Calculated properties

Task: estimate the r²SCAN+rVV10 result for Bi8Se9 (R-3m).
Answer: formation enthalpy -0.38 eV per atom
In the lab, it shows a formation enthalpy of -500 kJ/mol (powder, 298 K, EMF of concentration cells).

Q: What does r²SCAN with hybrid band edges give for the amorphous Si0.7Zn0.3O1.7–4H-SiC interface (remark: a learned potential made the glass; this method failed a lab check: barrier for electrons)?
A: The conduction band offset (Si0.7Zn0.3O1.7 minus 4H-SiC) is 1.40 eV.

Q: What does r²SCAN+rVV10 give for AcNa3Sc2Te6 (C2/m)?
A: The Sc 3d electron count per atom (filled states) is 1.6, the centroid of the occupied Sc 3d PDOS (E_VBM = 0) is -1.86 eV, the Ac 6d electron count per atom (filled states) is 2.0, the Ac 5f electron count per atom (filled states) is 0.5, the centroid of the occupied Ac 5f PDOS (E_VBM = 0) is -2.60 eV and the Te 5s electron count per atom (filled states) is 1.7.

Q: What does HSE03 give for NbS2Se4V2 (P3m1) (spins ferromagnetic)?
A: The maximum local spin moment is 1.261 Bohr magnetons.

Q: What does r²SCAN give for CaLaZnSn (F-43m)?
A: The real part of the relative permittivity at 633 nm is 8.0 and the ε″(633 nm) is 15.

Task: estimate the HSE06 result for H24Li2N8Te2 (P-1).
Answer: computed band gap 2.39 eV

Task: estimate the r²SCAN+rVV10 result for orthorhombic GeSe (100) on an orthorhombic SrN6 (001) substrate.
Answer: ideal work of separation (W_sep) 0.169 J m-2, d_min (film–substrate) 3.14 Å and dipole-induced potential shift at the interface 0.158 eV

Task: estimate the r²SCAN+rVV10 result for cubic ZnSe (111)B on an orthorhombic Ag3PSe4 (010) substrate, coincidence cell 2.
Answer: ideal work of separation (W_sep) 0.557 J m-2, d_min (film–substrate) 2.49 Å and dipole-induced potential shift at the interface 0.500 eV

Q: What does r²SCAN give for PV3 (I-4)?
A: The ε_2 at 0.5 eV excluding the intraband (Drude) term is 100, the ε_2 at 0.75 eV excluding the intraband (Drude) term is 72, the ε_2 at 1 eV excluding the intraband (Drude) term is 49, the ε_2 at 1.25 eV excluding the intraband (Drude) term is 42, the ε_2 at 1.5 eV excluding the intraband (Drude) term is 36 and the ε_2 at 2 eV excluding the intraband (Drude) term is 31.

Q: What does r²SCAN+U give for Fe2GaIn3O9 (Cmcm)?
A: The computed lowest direct bandgap is 2.31 eV.

Task: estimate the HLE17 result for Rh6IrPt (P4/nmm) (2 + 2 superlattice).
Answer: density of electronic states g(E) within roughly 0.4 eV on either side of the Fermi level 1.603 states/eV per atom

Task: estimate the r²SCAN result for AlC2Zr4 (Cmcm).
Answer: rigidity modulus 100 GPa, Young modulus 246 GPa, ν 0.23, calculated density 5.89 g/cm³, bulk modulus 152 GPa and A_U 0.27